{"formula": "rhombohedral Li₂NpZrO₆", "sg": "R3", "xc": "r2SCAN", "volume [A^3/atom]": 11.7}
{"formula": "tetragonal NbV₅Sb₂", "sg": "P-4m2", "xc": "r2SCAN", "volume [A^3/atom]": 15.4}
{"formula": "1:2 ordered perovskite Ba₃CaTa₂O₉", "xc": "rVV10", "volume [A^3/atom]": 15.1}
{"formula": "tetragonal Sr₂Ni₄Si₃", "sg": "I-4m2", "xc": "PBEsol", "volume [A^3/atom]": 17.2}
{"formula": "Ba5V2O4S8", "sg": "Cmce", "xc": "r2SCAN", "volume [A^3/atom]": 24.2}
{"formula": "orthorhombic NaSr(BF₄)(SO₄)", "sg": "Pmmn", "xc": "HSE06", "volume [A^3/atom]": 13.8}
{"formula": "NiMnCr4Se8", "sg": "F-43m", "xc": "MACE-MPA-0 (machine-learned potential)", "volume [A^3/atom]": 20.5}
{"formula": "wurtzite ZnTe", "xc": "r2SCAN", "volume [A^3/atom]": 28.6, "experiment": "volume = 27.59 Å³/atom (diffraction)"}
{"formula": "tetragonal Mo₂MnB₂", "sg": "P4/mbm", "xc": "r2SCAN", "volume [A^3/atom]": 10.7}
{"formula": "tetragonal Hg₂SnGeP₄", "sg": "I-4", "xc": "CAM-B3LYP+SOC", "volume [A^3/atom]": 23.8}
{"formula": "tetragonal Cu₅Ag₃", "sg": "P4/mmm", "xc": "r2SCAN", "volume [A^3/atom]": 13.7}
{"formula": "SrTi2Pt2", "sg": "I4/mmm", "xc": "r2SCAN", "volume [A^3/atom]": 20.9}
{"formula": "monoclinic ZnRh₂SiS₆", "sg": "P2₁", "xc": "r2SCAN+rVV10", "volume [A^3/atom]": 18.1}
{"formula": "orthorhombic ScPd₂", "sg": "Fddd", "xc": "r2SCAN", "volume [A^3/atom]": 16.6}
{"formula": "monoclinic RuWMoO₈", "sg": "Cm", "case": "-0.75% biaxial strain in the (100) plane", "xc": "PBEsol", "volume [A^3/atom]": 13.0}
{"formula": "rhombohedral Mg₄PdZn₂", "sg": "R-3m", "xc": "r2SCAN", "volume [A^3/atom]": 18.5}
{"formula": "tetragonal TiPt₉Cu₂", "sg": "I4/mmm", "case": "I4/mmm order with 67% unlike pairs", "xc": "EAM (force field)", "volume [A^3/atom]": 14.4}
{"formula": "monoclinic RbCsAg₃AuAs₂", "sg": "Cm", "xc": "r2SCAN", "volume [A^3/atom]": 33.9}
{"formula": "monoclinic NbWMo", "sg": "C2/m", "xc": "r2SCAN", "volume [A^3/atom]": 16.4}
{"formula": "orthorhombic AlSb", "sg": "Cmcm", "xc": "r2SCAN", "remark": "doubtful: it relaxed to a cell whose proportions differ from the given one's by over 8%", "volume [A^3/atom]": 25.0, "experiment": "AlSb (F-43m): volume = 28.86 Å³/atom (diffraction)"}
{"formula": "hexagonal BaTiO3", "sg": "P63/mmc", "xc": "r2SCAN", "volume [A^3/atom]": 13.2, "experiment": "volume = 13.21 Å³/atom (296 K, diffraction)"}
{"formula": "tetragonal SrAu₂Ga₂", "sg": "P4/nmm", "case": "at 2 GPa", "xc": "HSEsol+SOC", "volume [A^3/atom]": 20.2}
{"formula": "monoclinic C₈H₆N₃NaO₂", "sg": "C2/c", "xc": "r2SCAN+rVV10", "volume [A^3/atom]": 9.8}
{"formula": "rhombohedral Mg₃WO₆", "sg": "R3", "xc": "HSE06", "volume [A^3/atom]": 10.5}